cesium hexafluorohafnate [P-3m1] was studied in hybrid DFT (HSE06), where its volume equals 20.5 Å³/atom. When it is measured, the volume is 19.65 Å³/atom (diffraction).
La₃Pt₄P₄ [Immm] was studied in DFT (r2SCAN), where its unscreened plasma energy of free electrons equals 2.73 eV, its least unscreened plasma energy over polarisations equals 1.68 eV, its lowest plasmon equals 13.57 eV, its sunlight absorbed by an opaque piece equals 54 %, its daylight through a 10 nm film equals 34 % and its width of hyperbolic range equals 0.00 eV.